| formula | symmetry | case | functional | remark | result | experimental value |
|---|---|---|---|---|---|---|
| delafossite copper scandium oxide (CuScO2) | R3̄m | - | PBEsol | - | entropy at 298.15 K 88.56 J/(mol K) | - |
| rock-salt titanium monoboride (TiB) | Fm3̄m | - | PET-OMAD-S (machine-learned potential) | - | average linear thermal expansion coefficient at 300 K 6.656 ppm/K; macroscopic Grüneisen parameter at 300 K 1.244; molar heat capacity at constant pressure and 300 K 37.34 J/(mol K); entropy at 298.15 K 31.54 J/(mol K) | TiB (Pnma): linear thermal expansion coefficient 8.6 10⁻⁶/K, standard entropy 30 J/(mol K) (298 K) |
| Al₂RhIr | P4/mmm | - | PBE | - | average linear thermal expansion coefficient at 300 K 8.939 ppm/K; macroscopic Grüneisen parameter at 300 K 2.073; molar heat capacity at constant pressure and 300 K 92.00 J/(mol K); entropy at 298.15 K 108.24 J/(mol K) | - |
| HfPd2Li | Fm-3m | - | PET-OMAD-S (machine-learned potential) | - | softest optical mode frequency at q = 0 (negative if unstable) 122.3 cm-1; average linear thermal expansion coefficient at 300 K 11.33 ppm/K; macroscopic Grüneisen parameter at 300 K 1.747; molar heat capacity at constant pressure and 300 K 93.84 J/(mol K); entropy at 298.15 K 145.84 J/(mol K) | - |
| RbYTe2 | P63/mmc | element: Rb | a learned potential, harmonic, on a structure that the potential relaxed and DFT didn't | - | edge ratio ν_high/ν_low of the lowest-lying vibrational band gap predicted by an ML potential (1 for a gapless spectrum) 1; ZPE (MLIP) 18.6 meV atom⁻¹; vibrational contribution to the entropy at T = 298 K (ML potential) 182.4 J/(mol K); Rb-projected average phonon frequency ⟨ω⟩ (ML potential) 77 cm-1; one-dimensional root-mean-square displacement of rubidium at 298 K (MLIP) 0.138 Å | - |
| Pd₂CaGe₂ | I4/mmm | - | PBEsol | - | softest optical mode frequency at q = 0 (negative if unstable) 78.04 cm-1; average linear thermal expansion coefficient at 300 K 15.56 ppm/K; macroscopic Grüneisen parameter at 300 K 2.081; molar heat capacity at constant pressure and 300 K 124.50 J/(mol K); entropy at 298.15 K 187.10 J/(mol K) | heat capacity 123 J/(mol K) (ThCr2Si2-type tetragonal, single crystal, 300 K, relaxation calorimetry) |
| NiLiH₂ | P4/mmm | - | PBE | doubtful | average linear thermal expansion coefficient at 300 K 31.57 ppm/K; macroscopic Grüneisen parameter at 300 K 2.660; molar heat capacity at constant pressure and 300 K 63.88 J/(mol K); entropy at 298.15 K 52.44 J/(mol K) | - |
| Pt₂NiAgO₆ | Immm | - | PET-OMat, harmonic, on a structure that the potential relaxed and DFT didn't | - | edge ratio ν_high/ν_low of the lowest-lying vibrational band gap predicted by an ML potential (1 for a gapless spectrum) 1; ZPE (MLIP) 65.8 meV atom⁻¹; vibrational contribution to the entropy at T = 298 K (ML potential) 197 J/(mol K) | - |